Computed values

With r²SCAN, we obtain for YHfNi2As2 (P63/mmc) a mean ε2 over 800–2500 nm (interband only, no Drude term) of 15. Calculations on K₂Fe₂O(C₂O₄)₂Cl₂·4H₂O (No. 43) with HSE06 yield a theoretical smallest direct gap of 3.81 eV. With r²SCAN+rVV10, we obtain for C₅H₄Cl₂Cu₃N₃ (No. 11) an electron effective mass at 27° from [101̄] of 1.8 m0, an electron effective mass at 9° from [101] of 3.5 m0 and a m_e* along b of 12 m0. Calculations on Sc₂Pt₃Si₅ (No. 36) with r²SCAN yield an ε_2 at 3 eV excluding the intraband (Drude) term of 19 and an ε_2 at 5 eV excluding the intraband (Drude) term of 9.8. Calculations on C₁₄H₁₄F₃NO₃ (No. 2) with r²SCAN+rVV10 yield an energy above hull (E_hull) of 262 meV atom⁻¹, an atomisation energy per atom of 4.88 eV per atom and a volumetric mass density of 1.59 g/cc. Calculations on interstitial Mg in Ca2MgAs2 (Cmc21) with r²SCAN+rVV10 with HSE06 band edges (remark: further charges may be stable) yield an E(2+/+) - E_VBM of 1.81 eV, an E_CBM - E(2+/+) of 0.09 eV, an E(+/0) - E_VBM of 1.87 eV and a donor ionization energy (+/0) of 0.02 eV. Calculations on a neutral missing nitrogen atom in V₃Ga₂N (No. 213) (N-rich) with r²SCAN yield a ΔE_f of 3.14 eV. With r²SCAN with HSE06 band edges, we obtain for praseodymium incorporated on the calcium sublattice in Ca₃Al₂Si₃O₁₂ (No. 230) a zero-phonon line energy E_ZPL for capture of a hole by the defect with charge 0 of 5.80 eV, an E_rel (h⁺ capture at q = 0) of 0.89 eV, a ⟨ħω⟩ (h⁺ capture, initial q = 0) of 75 meV, a lower-bound Huang-Rhys factor for capture of a hole by the defect with charge 0 of 11.8, a classical barrier ΔE_b for non-radiative hole capture in the 0 charge state of 6.82 eV and a vertical emission energy for radiative hole capture by the 0 state of 4.92 eV. Calculations on ordered Hf₀.₇₅Zr₂.₂₅O(112̄6) (No. 155) with the study of adsorption in HSE06 (starting from r²SCAN's structures) yield a H adsorption energy (HSE06) of -1.46 eV. With r²SCAN, we obtain for PrNd₄N₅ (No. 79) a distance between the nearest neodymium and nitrogen atoms of 2.50 Å and a distance between the nearest praseodymium and nitrogen atoms of 2.52 Å. With r²SCAN+rVV10, we obtain for Cs₃Bi₂ (No. 15) an incompressibility of 12 GPa. Calculations on Sr2NdSbO6 (P21/c) with r²SCAN yield an average electron effective mass of 0.58 m0. With r²SCAN, we obtain for BaIrAsF (No. 129) an ε_2 at 0.5 eV excluding the intraband (Drude) term of 1.6, an ε_2 at 0.75 eV excluding the intraband (Drude) term of 3.7, an ε_2 at 1 eV excluding the intraband (Drude) term of 3.4, an ε_2 at 1.25 eV excluding the intraband (Drude) term of 5.7, an ε_2 at 1.5 eV excluding the intraband (Drude) term of 5.4 and an ε_2 at 2 eV excluding the intraband (Drude) term of 4.0. Calculations on BaPbZn₂Sb₂F₂ (No. 11) (2 + 2 superlattice) with r²SCAN yield a formation energy of -1.48 eV per atom. With r²SCAN, we obtain for Mg₄Pt₁₅In (No. 123) a N_5d(E_F) of Pt in states/(eV·Pt atom) of 0.91, a N_5s(E_F) of In in states/(eV·In atom) of 0.17 and a N_5p(E_F) of In in states/(eV·In atom) of 0.14. With r²SCAN, we obtain for CdC₂O₄ (No. 14) (at 300 K) a size of cubic forces relative to harmonic forces in per cent for classical thermal motion of 13. With r²SCAN, we obtain for CaNiAl₃ (No. 62) a theoretical band gap of 0.00 eV. Calculations on RhOF (No. 59) with r²SCAN+rVV10 yield a formation energy of -1.27 eV per atom. With r²SCAN, we obtain for Sr2TcO4 (I4/mmm) a dE_g/dP of -22.9 meV/GPa, a theoretical band gap volume deformation potential of 3.24 eV, a theoretical direct band gap deformation potential ∂E_g,dir/∂ln V of 2.21 eV, a relative change in magnetic moment per unit volumetric strain, (dM/M)/(dV/V) of 0.61 and a modulus of hydrostatic compression of 142 GPa. With r²SCAN with HSE06 band edges, we obtain for AuGa2 on Ge(111) (remark: this method failed its lab check) an n-SBH of 0.65 eV and a p-SBH of 0.01 eV. With r²SCAN+rVV10 shifted to the HSE06 gap, we obtain for C₁₆H₂₈Co₂N₂O₂₂P₄ (No. 2) a long-wavelength refractive index of 1.64, a high-frequency dielectric constant ε_∞ of 2.70, an index of refraction at 589 nm of 1.66, a long-wavelength Δn of 0.185, a birefringence Δn at 589 nm of 0.199 and an Abbe no. of 45. With r²SCAN+SOC, we obtain for BiCdS₂Br (No. 12) an intrinsic σ/τ at 900 K of 0.00023 ×10¹⁸ per Ω m s. With BLYP, we obtain for KI (Fm-3m) (remark: of the electrons alone, at long wavelengths) a refractive index of 1.64 and an optical birefringence of 0.000. As measured, KI (Fm-3m) has a refractive index of 1.667 (cubic, at 589 nm). With r²SCAN+SOC, we obtain for n-type conduction in Sc₂Se₃ (No. 70) (remark: The undoped crystal's own electrons and holes change the coefficient by 10 μV/K or more up to 10¹⁸ per cm³ at 900 K, and the second set's often at heavier doping and lower temperature too. Those values hang on the gap, and on giving electrons and holes the same relaxation time. r2SCAN usually makes a gap too narrow. HSE06 gives these bands a gap of 1.30 eV) a 600 K Seebeck coefficient when doped to 1e+18 carriers per cubic centimeter of -611 uV/K, a 600 K Seebeck coefficient when doped to 1e+19 carriers per cubic centimeter of -414 uV/K, a 600 K Seebeck coefficient when doped to 1e+20 carriers per cubic centimeter of -222 uV/K and a 600 K Seebeck coefficient when doped to 1e+21 carriers per cubic centimeter of -69 uV/K. Calculations on CaIn₂Te₄ (No. 97) (-3% biaxial strain in the (001) plane) with HSE06 yield a volume of 32.6 A^3/atom. With rVV10, we obtain for BiSb₃S₃ (No. 166) (-1% biaxial strain in the (0001) plane) a volume of 27.8 A^3/atom. Calculations on Ba₁₁In₆O₃ (No. 140) (at 300 K) with r²SCAN yield a 50% thermal conductivity accumulation frequency at 100 nm grain size of 28 cm-1 and a 90% thermal conductivity accumulation frequency at 100 nm grain size of 179 cm-1. With r²SCAN-L, we obtain for TaWNb2C4 (Pmm2) (on the lattice of TaWMo2C4) a theoretical band gap of 0.00 eV. With r²SCAN, we obtain for YPt₃As (No. 107) an elastic shear modulus of 50.8 GPa, an E of 138 GPa, a Poisson ratio of 0.36, a volumetric mass density of 13.6 g/cc, a modulus of hydrostatic compression of 167 GPa and a universal anisotropy index A^U of 0.61. With r²SCAN, we obtain for CeCuSi (No. 194) a m(Ce) of 0.93 μB. As measured, it has an ordered moment of 1.25 μB (polycrystal, for Ce, 2.5 K, neutron powder diffraction). With HSE06, we obtain for a missing oxygen atom in high-temperature hexagonal BaAl₂O₄ (site 2c at 1/3 2/3 0.25) (remark: further charges may be stable; The perfect crystal gains by a distortion that a defect or a carrier set off in another calculation, so it is probably unstable at 0 K, and these numbers are for the undistorted form) an E(2+/+) - E_VBM of 2.77 eV, an E_CBM - E(2+/+) of 2.83 eV, an E(+/0) - E_VBM of 3.17 eV and a donor ionization energy (+/0) of 2.44 eV. With LDA, we obtain for CsRbCa2P2 (P4mm) a theoretical min. direct gap of 1.591 eV.